Sc2FePt (Fm-3m), neutral Pt-on-Fe antisite, 32-atom cell by HSE06 -> spin polarisation near the Fermi level -17.33 %, largest spin moment on one atom 1.956 μB
B₂Ba₃Hf₃O₁₂ (P6̄2m) by PBEsol -> lowest optical phonon at the zone centre (negative if imaginary) 55.42 cm⁻¹, mean electronic relative permittivity 3.964, long-wavelength refractive index (mean over directions) 1.991, birefringence (extraordinary less ordinary index) 0.050
PdPt₃ (I4/mmm), under biaxial strain of -1.5% in the (001) plane by r2SCAN -> lattice constant a 3.879 Å, lattice constant c 7.991 Å, density 19.10 g/cm³, mean distance to the nearest neighbour 2.743 Å, shortest distance from Pd to its first shell of neighbours 2.743 Å, longest distance from Pd to its first shell of neighbours 2.784 Å
ordered ZnS₀.₂₅Te₀.₇₅ (P3m1) by optB88-vdW (remark: without LO-TO splitting) -> top optical phonon 299 cm⁻¹
Ga₂S₂Te (I4₁md) by r²SCAN+rVV10 and r²SCAN -> electron Frohlich coupling 0.668, electron polaron binding 21 meV, electron polaron mass 0.45 m_e, mean longitudinal polar phonon 32 meV
HfNb2O4 (I41/amd) by LDA (remark: doubtful: it includes the strain energy of another functional's geometry) -> energy of formation -2.73 eV per atom
Co₂N₃V (Imm2) by r2SCAN -> largest atomic moment 1.90 μB, magnetisation 0.00 T, size of the spin polarisation at Fermi level 0.00 %, lead of parallel spins over the best other order -117 meV per magnetic atom
GaP (gallium monophosphide) (P4₂/mnm), 300 K by r2SCAN -> lattice thermal conductivity 54 W/(m K), isotopically pure lattice thermal conductivity 56 W/(m K), lattice thermal conductivity in 100 nm grains 14 W/(m K), lattice thermal diffusivity 31 mm²/s, isochoric heat capacity 1.70 MJ/(m³ K), heat capacity weighted anharmonic linewidth percent of frequency 0.69 [experiment: GaP (F-43m): thermal conductivity = 100 W/(m K) (300 K)]
InNbO₈Te₂ (Pca2₁) by r2SCAN -> powder d 3.99 pm/V, largest d with pump and harmonic polarised alike 5.07 pm/V, Miller ratio 0.070 pm/V
Y₂C (yttrium hypocarbide) (P3̄m1) by r²SCAN+rVV10 -> electrons outside the atoms per formula unit 0.10
S₂Se₂SnZr (P4̄) by GLLB-SC -> calculated band gap 2.26 eV
Hf₂O₈TiV (Immm) by PBEsol (remark: doubtful) -> density of states within about 0.4 eV of the Fermi level 0.285 states/eV per atom
AgCdInS₃ (Cm) by r²SCAN+rVV10 -> shear modulus 14 GPa, Young's modulus 38 GPa
AlGaS₄Sr (P4/nbm) by Hartree-Fock (remark: without LO-TO splitting) -> top optical phonon 507 cm⁻¹
Sc3Pd2 (P4/mmm), (110) surface, 9.2 Å film by N12 -> work function 3.10 eV
ordered GeAs₀.₂₅P₀.₇₅ (I4mm), under 3 GPa pressure by r²SCAN+SOC -> volume 17.8 Å³ per atom
MnNb₇S₄ (P4mm), j: 0.62, double counting: fixed, bands: pbesol, kelvin: 600 by PBEsol+DMFT at 600 K with J = 0.62 eV and a fixed double counting -> magnetic ions' share of the states at the poorer edge of the gap by DMFT, taken as 0 if there is no gap or a wide band sets it 0.00 %
AuSrTe₃Y (P2₁/m), conduction-band electrons by r²SCAN+SOC (remark: The undoped crystal's own electrons and holes change the coefficient by 10 μV/K or more up to 10¹⁸ per cm³ at 600 K and up to 10¹⁹ at 900 K, and the second set's often at heavier doping and lower temperature too. Those values hang on the gap, and on giving electrons and holes the same relaxation time. r2SCAN usually makes a gap too narrow. HSE06 gives these bands a gap of 0.79 eV) -> Seebeck coefficient at 600 K (doping 1e+18 per cm³) -434 μV/K, Seebeck coefficient at 600 K (doping 1e+19 per cm³) -292 μV/K, Seebeck coefficient at 600 K (doping 1e+20 per cm³) -124 μV/K
CGa₂Mo₂ (P6₃/mmc) by r2SCAN -> bulk modulus 166 GPa [experiment: bulk modulus = 139 GPa (synchrotron X-ray diffraction in a diamond anvil cell)]
NbS (niobium(II) sulfide) (P6̄m2) by r²SCAN+rVV10 -> volume 15.5 Å³ per atom [experiment: volume = 15.55 Å³/atom (diffraction)]
BaIr₂O₆ (P3̄1m) by PET-OMat-S (machine-learned potential) -> volume 15.7 Å³ per atom
V2GaC (P63/mmc) by r2SCAN -> thermal expansion at 300 K (a) 7.3 ppm/K, thermal expansion at 300 K (b) 7.3 ppm/K, thermal expansion at 300 K (c) 7.8 ppm/K
ReTi₃ (Fm3̄m) by r2SCAN -> volume 16.0 Å³ per atom
Al₂As₅B₂In (R3m) by PBEsol -> lowest optical phonon at the zone centre (negative if imaginary) 34.96 cm⁻¹
C₂H₅KN₃O₃PS₂ (P1̄) by r²SCAN+rVV10 -> electrons per atom (filled shells, K 3p) 6.0, band centre from the valence band top (filled shells, K 3p) -12.03 eV, electrons per atom (filled shells, C 2p) 1.6, band centre from the valence band top (filled shells, C 2p) -7.03 eV, electrons per atom (filled shells, P 3p) 1.9, band centre from the valence band top (filled shells, P 3p) -6.23 eV
Co₂PdSc₄Zn (R3̄m), ferromagnetically ordered by vdW-DF2 -> net moment 0.05 μB per atom
Al₂In₄PSb₅ (P3m1), under biaxial strain of +3% in the (0001) plane by r²SCAN+SOC -> volume 33.0 Å³ per atom
Ag₆Pt₅ (C2/m) by r2SCAN -> interband ε2 (0.5 eV) 56, interband ε2 (0.75 eV) 42, interband ε2 (1 eV) 36, interband ε2 (1.25 eV) 33, interband ε2 (1.5 eV) 26, interband ε2 (2 eV) 18
AgCa₂NZn (P2₁/m) by r2SCAN -> reflectance (450 nm) 41 %, reflectance (550 nm) 46 %, reflectance (633 nm) 49 %, reflectance (650 nm) 49 %
AlV₃Zr₂ (R3̄m) by r2SCAN -> plasma frequency 1.73 eV, rms Fermi velocity 1.45 ×10⁵ m/s, resistivity times mean free path 25.8 ×10⁻¹⁶ Ω m², lowest plasma frequency 1.62 eV, highest plasma frequency 1.94 eV, resistivity times mean free path along best axis 21.2 ×10⁻¹⁶ Ω m²
BaWS4 (P21/c) by r²SCAN+rVV10 -> distance to the next valence band 0.07 eV
Cs₂NiPt₂Se₄ (1 1 0) (Fmmm), thickness t = 11.3 Å by HSE06 -> work function 4.05 eV